With r²SCAN+U, we obtain for CaScMo2O8 (space group I-4) a V_zz at the Ca nucleus of -0.94 ×10²¹ V/m², an EFG asymmetry parameter η at the Ca site of 0.00, an absolute value of the nuclear quadrupole coupling constant of calcium of 0.923 MHz, a frequency of the uppermost Ca NQR line of 0.198 MHz, a V_zz at the Sc nucleus of 2.51 ×10²¹ V/m² and an EFG asymmetry parameter η at the Sc site of 0.00.
With GFN1-xTB (tight binding), we obtain for PbSi7C8 (space group P-4m2) a softest optical mode frequency at q = 0 (negative if unstable) of 83.08 1/cm.
Calculations on holes in AgAlSnS4 (space group Imma) with r²SCAN + SOC (remark: The undoped crystal's own electrons and holes change the coefficient by 10 μV/K or more up to 10¹⁹ per cm³ at 900 K, and the second set's often at heavier doping and lower temperature too. Those values hang on the gap, and on giving electrons and holes the same relaxation time. r2SCAN usually makes a gap too narrow. HSE06 gives these bands a gap of 1.41 eV) yield a maximum PF/τ at room temperature of 37 ×10¹⁰ W/(m K² s), a maximum PF/τ at 600 K of 59 ×10¹⁰ W/(m K² s) and a maximum PF/τ at 900 K of 75 ×10¹⁰ W/(m K² s).
Calculations on Cu2IrO5 (space group C2/c) with r2SCAN yield a magnetic moment of 0.00 Bohr magnetons per atom.
Calculations on C14H10CdN6O6 (space group C2/c) with r²SCAN+rVV10 yield an E_above_hull of 427 meV/atom, a cohesive energy E_c of 4.95 eV per atom and a mass per unit volume of 1.97 g cm⁻³.
With r2SCAN, we obtain for AgZnPS4 (space group I-4) (at T = 300 K) a wavenumber below which vibrational modes carry 50% of the heat current of 24 1/cm and a wavenumber below which vibrational modes carry 90% of the heat current of 83 1/cm.
With r2SCAN, we obtain for HfPd4Zn3 (space group Pmma) an absorptive part of the interband relative permittivity at 3 eV of 13 and an absorptive part of the interband relative permittivity at 5 eV of 7.5.
Calculations on alpha-CuInSe2 with LDA yield a V/N of 23.3 Å^3/atom. Measurements on it find a volume of 24.29 Å³/atom (diffraction).